DFT results

[r²SCAN+D3(BJ)] C10H10Br4N2Zn [P21/c]: mass density = 2.468 g/cc, mean distance to the closest neighbouring atom = 1.337 Å, a-axis length = 7.824 Å, unit-cell parameter b = 20.49 Å, c lattice constant = 9.614 Å, conventional unit cell angle β = 108.5 ° [experimental value: a = 7.803, b = 20.594, c = 9.76 Å (single crystal, 173 K, single-crystal X-ray diffraction, on the paper's own axes)]
[r²SCAN with HSE06 band edges] triclinic PZT 75/25 [P1], Al_Zr defect, Wyck. 1a, frac. coords. 0.14 0.69 0.37, most defect-favoring growth limit (remark: further charges may be stable): defect formation energy at the valence band maximum (q = +3) = -0.19 eV, defect formation energy at the valence band maximum (q = +2) = 0.38 eV, defect formation energy at the valence band maximum (q = +1) = 0.91 eV, defect formation energy at the valence band maximum (q = -1) = 1.95 eV
[r²SCAN+rVV10 with HSE06 band edges] InGaN2 (010) [wurtzite (10-10)] on a Ca2SnO4 (010) substrate: VBO (InGaN2 relative to Ca2SnO4) = 2.27 eV, CBO (InGaN2 relative to Ca2SnO4) = -0.609 eV
[r²SCAN+U] RbK2GdCr2O8 [C2]: hull distance = 73 meV per atom, mass density = 3.96 g/cc
[r²SCAN+U+rVV10 shifted to the HSE06 gap] cubic cesium thallium molybdenum chloride Cs2TlMoCl6 [Fm-3m]: direct optical absorption onset E_onset at 10 μm⁻¹ = 3.81 eV, 589 nm absorption coefficient due to k-conserving transitions = 0.00 per μm, limiting efficiency of a 0.5-micrometre-thick solar cell based on the direct absorption spectrum = 0.5 %
[DFT-r2SCAN] tetragonal Bi4TaO8Cl [P4/mmm]: hull distance = 68 meV per atom, crystal binding energy relative to isolated atoms = 4.70 eV/atom, mass density = 9.26 g/cc, formation energy E_f calculated with spin–orbit coupling (SOC) = -1.628 eV/atom
[SevenNet-l3i5 (machine-learned potential)] tetragonal scandium palladium germanide ScPd7Ge2 [I4/mmm]: K_0 = 131 GPa
[r²SCAN+rVV10] triclinic CH6CaN2O10Re2 [P-1]: G = 9.6 GPa, Young's modulus E = 25.2 GPa, ν = 0.31, mass density = 3.98 g/cc, incompressibility K = 13.8 GPa, universal elastic anisotropy (A_U) = 8.2
[DFT-HSE06] tetragonal Zr-V-Rh compound Zr2VRh [P4/mmm]: lowest zone-center optical phonon frequency (negative if imaginary) = 121.7 cm^-1
[DFT-r2SCAN] tetragonal Ca-Zn-Al compound CaZn3Al [I4mm]: interband ε_2 at 3 eV = 13, interband ε_2 at 5 eV = 4.5
[r²SCAN+U] trigonal potassium calcium uranium chloride KCaUCl6 [P-31c]: saturation magnetisation μ_0M_s = 0.12 T
[DFT-PBEsol] trigonal Co-Ag-Cu compound Co3Ag2Cu3 [P3m1]: lowest zone-center optical phonon frequency (negative if imaginary) = 36.74 cm^-1